Cr2N (Pbcn) was studied in r2SCAN meta-GGA, where its largest on-site spin moment (sphere-integrated) equals 2.09 μB and its relative energy of the lowest-lying non-altermagnetic spin structure (lowest altermagnet taken as zero) equals -194 meV per magnetic atom.
A germanium atom occupying a sulfur lattice site (Ge_S) in 2H-tungsten disulfide (No. 194) (defect formation energy minimized over growth conditions) was studied in r2SCAN+rVV10 with HSE06 band edges, where its formation energy for EF in the middle of the band gap equals 1.97 eV.
Within DFT (PBEsol), LiPtAl2 (Fm-3m) is found to have an atomic volume of 13.8 A^3/atom. When it is measured, the volume is 13.44 Å³/atom (diffraction).
Al2SeSTe (No. 9) was studied in HSE06 hybrid DFT, where its atomic volume equals 27.3 A^3/atom.
Na2YNpO6 (No. 14) was studied in r2SCAN meta-GGA, where its energy above the ground-state hull equals 42 meV atom⁻¹, its cohesive energy Ec equals 5.58 eV per atom, its mass per unit volume equals 5.71 g/cm3 and its ΔEf with SOC equals -2.856 eV per atom.
Within r2SCAN meta-GGA, Nb2Mn4Ga3C3 (No. 15) is found to have a ρλ product along the least favorable axis of 37.3 ×10⁻¹⁶ Ω m² and a degree of transport spin polarisation of -15 %.
CrV3O9 (C2/c) was studied in r2SCAN+U, where its stiffness coefficient c44 equals 21.5 GPa, its stiffness coefficient c55 equals 43.5 GPa, its stiffness coefficient c66 equals 42.2 GPa, its stiffness coefficient c15 equals -6.8 GPa, its stiffness coefficient c25 equals 6.8 GPa and its stiffness coefficient c35 equals 8.3 GPa.
Within r2SCAN+U, Rb2NiRhF6 (No. 139) is found to have a Néel point of 165 K, a T_MFA of 265 K, a Curie-Weiss temperature θCW of -210 K, a magnon bandwidth W of 143 meV, a spin-wave velocity along the fastest direction of 25 km s⁻¹ and a slowest magnon speed of 11 km s⁻¹.
Within DFT (PBEsol), NbIrP (No. 189) (remark: doubtful) is found to have an intrinsic resistivity at 300 K of 194.7 μΩ·cm.
TiPtCuAu (No. 119) was studied in r2SCAN meta-GGA, where its nearest-neighbour bond length d(Pt–Cu) equals 2.74 angstrom, its nearest-neighbour bond length d(Ti–Au) equals 2.74 angstrom and its nearest-neighbour bond length d(Ti–Pt) equals 2.74 angstrom.
Sr2BiSnS5 (No. 36) was studied in r2SCAN+rVV10, where its plasma energy ħω_p equals 2.25 eV, its rms Fermi velocity ⟨v_F²⟩^(1/2) equals 5.61 ×10⁵ m/s, its ρλ equals 65.6 ×10⁻¹⁶ Ω m², its minimum plasma frequency equals 0.25 eV, its maximum plasma energy ħω_p equals 3.82 eV and its figure of merit ρλ along the optimal transport axis equals 23.9 ×10⁻¹⁶ Ω m².
Within r2SCAN meta-GGA, lithium dihydrogen phosphate (LiH2PO4) (No. 33) is found to have an effective mass of electrons of 0.56 m_0.
Within r2SCAN with HSE06 band edges, a titanium atom occupying a niobium lattice site (Ti_Nb) in monoclinic aluminum niobate (No. 12) (remark: further charges may be stable) is found to have a FWHM at 300 K of the luminescence from electron capture by a centre of charge 0 of 0.73 eV.
Ca2TeO (No. 123) was studied in PET-MAD-S 1.6 (machine-learned potential), where its atomic volume equals 24.5 A^3/atom.
CsLi2BiBr6 (R-3) (+1% biaxial strain in the (10-10) plane, other dimensions held) was studied in HSE06 hybrid DFT, where its calculated band gap equals 4.23 eV.
Within DFT (PBEsol), Mg6FeCoC8 (No. 2) is found to have a mass per unit volume of 3.238 g/cm3, a mean NN distance of 1.721 angstrom, an a-axis lattice constant of 5.562 angstrom, a lattice parameter b of 5.562 angstrom, a c lattice constant of 6.838 angstrom and an average distance from the Mg site to the atoms in its nearest-neighbour shell of 2.607 angstrom.
KBeInCl4 (No. 11) was studied in r2SCAN+rVV10, where its m*_DOS (electrons) equals 5.1 m_0, its CB effective density of states at 300 K equals 2.9e+20 cm^-3, its gap to the next-higher conduction band equals 0.00 eV, its valence-band hole effective mass equals 1.5 m_0, its density-of-states mass md* for holes equals 3.7 m_0 and its effective density of states in the valence band at 300 K equals 1.8e+20 cm^-3.
Within r2SCAN with hybrid band edges, a-La0.7Sr0.3O1.35/4H-SiC (remark: a learned potential made the glass) is found to have a hole tunneling barrier of 1.951 eV.
La5Si3P (No. 193) was studied in r2SCAN meta-GGA, where its average Bader volume of La equals 24.6 Å³, its average Bader volume of Si equals 37.1 Å³ and its average Bader volume of P equals 26.8 Å³.
Within HSE06 hybrid DFT, Ca2NiTe4O10Cl2 (No. 2) is found to have a calculated band gap of 4.40 eV.
Within r2SCAN + spin-orbit coupling, C13H16O4 (No. 4) is found to have a valence-band spin-splitting energy of 0.00 meV and a spin splitting of the conduction band of 0.00 meV.
Within DFT (PBEsol), CaYAlGe2 (No. 62) is found to have a formation energy from the elements of -0.69 eV per atom.
Within PET-MAD-S 1.6 (machine-learned potential), Zr5W (No. 12) is found to have a Hill shear modulus of 30.14 GPa, a Hill-averaged Young's modulus of 80.78 GPa, a Poisson's ratio (Hill) of 0.340, a speed of sound (longitudinal, polycrystalline) of 3.941 km s⁻¹, a polycrystalline shear wave velocity of 1.939 km s⁻¹ and a θD from elastic constants of 231.0 K.
P-type carriers in CuAu-ordered GaAs0.5P0.5 was studied in HSE06 + spin-orbit coupling, where its thermoelectric power at 900 K and a carrier density of 1e+18 cm⁻³ equals 642 μV K⁻¹, its thermoelectric power at 900 K and a carrier density of 1e+19 cm⁻³ equals 445 μV K⁻¹, its thermoelectric power at 900 K and a carrier density of 1e+20 cm⁻³ equals 257 μV K⁻¹ and its thermoelectric power at 900 K and a carrier density of 1e+21 cm⁻³ equals 108 μV K⁻¹.